According to r2SCAN+rVV10, the (01-12) facet of CdI2-type magnesium diiodide has a surface energy of 0.22 J/m².
At the r²SCAN level, Cu15Pd2Y2 [R-3m] shows an interband ε2 (3 eV) of 11 and an interband ε2 (5 eV) of 4.6.
According to HSE06+D3, rock salt lead monosulfide has a magnetic moment of 0.00 μB per atom.
According to r²SCAN, Mg3Y2 [I4/mmm] has a root-mean-square Fermi velocity of 5.66 10⁵ m/s, a plasma frequency along a of 3.95 eV, a plasma frequency along b of 3.95 eV and a plasma frequency along c of 2.90 eV.
According to PBEsol, Zr3AlTe [Cmcm] (remark: without LO-TO splitting) has a highest zone-center phonon of 342 cm⁻¹.
According to r2SCAN+D3(BJ), BeCd3SeTe3 [R3m] has an electron effective mass of 0.12 electron masses.
At the r2SCAN+SOC level, n-type conduction in lanthanum(III) tungstate (La2W3O12) [C2/c] shows a highest power factor over relaxation time (300 K) of 4.6 ×10¹⁰ W/(m K² s), a highest power factor over relaxation time (600 K) of 6.3 ×10¹⁰ W/(m K² s) and a highest power factor over relaxation time (900 K) of 6.6 ×10¹⁰ W/(m K² s).
At the PBEsol level, PtCuAsS2 [Cmc21] shows a density of 7.696 g/cm³, a mean distance to the nearest neighbour of 2.280 Å, a lattice constant a of 3.760 Å, a lattice constant b of 15.65 Å, a lattice constant c of 5.833 Å and a mean distance from the As site to its 4 nearest neighbours of 2.408 Å. In the lab, PtCuAsS2 (Cmc21) shows a = 3.756, b = 15.876, c = 5.852 Å (diffraction, on the paper's own axes). In the lab, PtCuAsS2 (daomanite, Ama2) shows a density of 7.57 g/cm³.